DFT results

Calculations on Sr2AgHg (space group Amm2) with rev-vdW-DF2 yield a calculated band gap of 0.00 eV. With DFT (LDA), we obtain for SnGe7C2 (space group I-4m2) (+1% biaxial strain in the (100) plane) a calculated band gap of 0.00 eV. Calculations on Rb2(N3)I (space group P4/mbm) with DFT-HSE06 yield a calculated band gap of 5.32 eV. Calculations on SnO (space group P63mc) with rev-vdW-DF2 yield a calculated band gap of 1.10 eV. As measured, SnO (P4/nmm) has a band gap of 0.7 eV. With B1WC, we obtain for Ga2Al2PAs3 (space group Fmm2) (-0.75% biaxial strain in the (001) plane) a calculated band gap of 2.04 eV. Calculations on Cd3O2 (space group Cc) with DFT-HSE06 yield a calculated band gap of 1.34 eV. Calculations on Rb3FeF6 (space group Fm-3m) with r²SCAN+U yield a calculated band gap of 4.06 eV. With RS-DDH, we obtain for BaMgSe2O8 (space group R-3) a calculated band gap of 7.20 eV. Calculations on a disordered solid solution of (V0.625In0.375)2O3 (space group C2/c) with DFT-HSE06 yield a calculated band gap of 2.52 eV. Calculations on CuZn2AlTe4 (space group Ama2) with r²SCAN0 yield a calculated band gap of 2.39 eV. With DFT-HSE06, we obtain for Cs2WBr4Cl2 (space group C2/m) a calculated band gap of 1.22 eV. With DFT-HSE06, we obtain for BaSc2As2O (space group P4/mmm) a calculated band gap of 0.00 eV. With PBE0, we obtain for Na2In2SiS6 (space group Cc) a calculated band gap of 4.20 eV. Experimentally, it has a band gap of 3.27 eV (monoclinic). Calculations on Li3CeU2S6 (space group C2/m) with DFT-HSE06 yield a calculated band gap of 0.28 eV. Calculations on TaVAl2 (space group I4/mmm) with DFT-r2SCAN yield a calculated band gap of 0.00 eV. With r²SCAN+D3(BJ), we obtain for Zn4SbP3Br4 (space group Cm) a calculated band gap of 0.63 eV. Calculations on In16Ga15Si2P31 (space group Pm) (no spin) with r²SCANh yield a calculated band gap of 0.65 eV. Calculations on Ga2Te5 (space group I4/m) (+2.4% uniaxial strain along [001], other dimensions held) with DD-r²SCANH+SOC yield a calculated band gap of 1.58 eV. As measured, Ga2Te5 (I4/m) has a smallest direct gap of 1.36 eV (film, optical absorption corrected for scattering). Calculations on RbKPtS2 (space group Imm2) with r²SCAN+rVV10 yield a calculated band gap of 1.49 eV. With DFT-HSE06, we obtain for Mn3V2O8 (space group Cmce) a calculated band gap of 2.99 eV. With DFT-HSE06, we obtain for post-perovskite MgGeO3 a calculated band gap of 4.73 eV. Experiment gives MgGeO3 (Pbca) an optical gap of 5.68 eV (polycrystal, 295 K, diffuse reflectance). Calculations on the (010) face of Ba3Zn4Ge2 (space group C2/m) (6.6 Å film) with DFT-HSE06 yield a calculated band gap of 0.00 eV. With DFT-HSE06, we obtain for the (100) face of Ag3Al (space group C2/m) (4.0 Å film) a calculated band gap of 0.00 eV. Calculations on AgTaMoO6 (space group P-31c) with DFT-HSE06 yield a calculated band gap of 2.08 eV. With DFT-HSE06, we obtain for TiPdGe (space group P-6m2) a calculated band gap of 0.00 eV. With DFT-HSE06, we obtain for CuFeSe4 (space group P2/m) a calculated band gap of 0.00 eV. Calculations on Rb2Al2Si3O10 (space group Fdd2) with DFT-HSE06 yield a calculated band gap of 6.52 eV. With DFT-r2SCAN, we obtain for CaTiIrO6 (space group P-31c) a calculated band gap of 0.85 eV. With HISS+SOC, we obtain for TiGeSi (space group Cmmm) (on the lattice of WGeSi) a calculated band gap of 0.00 eV. Calculations on Ca3Bi2Sb (space group P63/mcm) with DFT-HSE06 yield a calculated band gap of 0.00 eV. Calculations on the (10-11) face of Sr6Rh2Ag (space group P-31m) (9.5 Å film) with DFT-HSE06 yield a calculated band gap of 0.00 eV. Calculations on Ba2AgPd3Zn4 (space group C222) with DFT (LDA) yield a calculated band gap of 0.00 eV.